First-principles data

According to DFT-HSE06, ordered Mg0.5Zn0.5Br2 (space group Cmcm) has a theoretical minimum direct band gap of 4.06 eV. At the DD-RSH-CAM level, Li_Cd in chalcopyrite CdGeP2 shows a (0/−1) level relative to the valence band maximum of 0.02 eV and a (0/−1) level's depth below the conduction band minimum of 1.68 eV. According to DFT-HSE06, W_Mo in 2H-MoS2 (space group P63/mmc) (remark: shallow levels aren't counted) has a stable charge state for all Fermi levels in the gap of 0 e. At the DFT-r2SCAN level, LiMgAs (space group F-43m) shows a stiffness matrix element C11 of 103 GPa, a stiffness matrix element C12 of 24.4 GPa and a stiffness matrix element C44 of 42.0 GPa. According to r2SCAN+SOC, C16H12Cl2O4 (space group P-1) has a spin splitting of the valence band of 0.00 meV, a valence-band spin-splitting coefficient α of 0.00 eV Å, a conduction-electron spin splitting of 0.00 meV and a k-linear conduction-band spin-splitting coefficient of 0.00 eV Å. According to DFT-HSE06, Ga_Cd in CdGaSbSe (space group R3m) has a (+1/0) level relative to the valence band maximum of 0.97 eV and a (+1/0) level's depth below the conduction band minimum of 0.00 eV. According to DFT-PBEsol, Fe4Ga3Ge (space group R3) has a volume of 12 Å³/atom. According to r2SCAN+rVV10, Os2AgB3 (space group P-3m1) has an enthalpy of formation of -0.1 eV/atom. According to PBEsol+DMFT, CrV2MoN4 (space group P3m1) (P3m1 chemical order, 9% hetero-pairs) has a largest long-lived d-shell local moment in the paramagnetic state of 0.355 μ_B, a maximum equal-time d-shell moment of 1.925 μ_B and a m*/m_band of 1.321. At the DFT (LDA) level, Rb2TlKH4 (space group Cmmm) shows a lowest zone-center optical phonon frequency (negative if imaginary) of -297.9 cm^-1. At the DFT-r2SCAN level, EuRhIn2 (space group Cmcm) shows an average Eu Bader charge of 1.27 e, an average Rh Bader charge of -1.18 e and an average In Bader charge of -0.04 e. At the DFT-r2SCAN level, ScCuAs2 (space group I4/mmm) shows an EFG Vzz (Sc) of 1.28 ×10²¹ V/m², an asymmetry parameter of the electric field gradient at Sc of 0.00, an abs(CQ) for Sc of 6.80 MHz, a maximum scandium nuclear quadrupole resonance (NQR) frequency of 1.46 MHz, an EFG Vzz (Cu) of 0.94 ×10²¹ V/m² and an asymmetry parameter of the electric field gradient at Cu of 0.00. At the DFT-r2SCAN level, NaPuAsO (space group P4/nmm) shows an enthalpy of formation of -1.8 eV/atom. According to DFT-HSE06, CdSnP2 chalcopyrite (+5.4% [110]/[001] shear strain) has a ⟨dNN⟩ of 2.519 Å, a min. P–1NN distance of 2.496 Å and a longest P–neighbour distance in the first coordination sphere of 2.600 Å. At the DFT-r2SCAN level, MgWN2 (space group R3m) shows an enthalpy of formation of -1.0 eV/atom. According to r2SCAN shifted to the HSE06 gap+SOC, Cs2PbCd2Te4 (space group C2/m) has a refractive index at 589 nm for light polarized nearly perpendicular to the ab plane of 3.09, a real part of the refractive index at 589 nm with the electric field 3° off the a axis of 3.26 and a b-axis refractive index at 589 nm of 3.32. According to DFT-r2SCAN, Pd6Ga2Sb (space group P-62m) has a stiffness matrix element C11 of 211 GPa, a stiffness matrix element C12 of 143 GPa, a stiffness matrix element C13 of 142 GPa, a stiffness matrix element C33 of 130 GPa and a stiffness matrix element C44 of 65.6 GPa. According to r2SCAN+rVV10 with HSE06 band edges, Li on Ca's site in Ca8AsP3I4 (space group R-3m) (site 18h at 0.16 0.84 0.6, in the growth that favours it most) (remark: further charges may be stable) has an E_form at the VBM (q = 0) of 1.14 eV and an E_form at the VBM (q = -1) of 1.72 eV. According to PET-OMAD-S (machine-learned potential), AlB2-type MgB2 (space group P6/mmm) has a volume of 9 Å³/atom. In experiments on MgB2 (P6/mmm), the volume is 9.68 Å³/atom (diffraction). According to r2SCAN+rVV10 shifted to the HSE06 gap, La5C2I9 (space group P-1) has a n∞ of 2.40, a high-frequency dielectric constant of 5.75, a refractive index at a wavelength of 589 nm of 2.80, a static electronic birefringence of 0.192, a birefringence at 589 nm of 0.553 and an optical absorption edge at 1 μm⁻¹ (direct transitions only) of 2.09 eV. According to DFT-r2SCAN, BeSe (space group P42/mnm) (temperature: 600 K) has a phonon thermal conductivity along the a axis of 14 W/(m K), a b-direction phonon thermal conductivity kph of 14 W/(m K) and a LTC along the c-axis of 25 W/(m K). According to optPBE-vdW, Nb_Hf in HfZr3WC5 (space group R3m) (1 of 4 replaced) (remark: doubtful: the cells may differ in a second way, such as a distortion that only some of them made, so their differences needn't come from the stated change) has a DOS near EF (about ±0.4 eV) of 0.222 states/eV per atom. At the DFT-r2SCAN level, AgAlSe2 (space group P3m1) shows a K/G of 2.80, a longitudinal sound velocity of 4.26 km s⁻¹, a vt of 2.09 km s⁻¹, a mean acoustic wave velocity of 2.35 km s⁻¹, a Debye temperature TD of 252 K and a κL,min of 0.61 W/(m K). At the DFT-r2SCAN level, Ti2V3Cr (space group R-3m) shows a Curie temperature TC of 382 K, a magnetic ordering temperature in the mean-field approximation of 643 K, a TCW of -542 K and a magnon band width of 385 meV.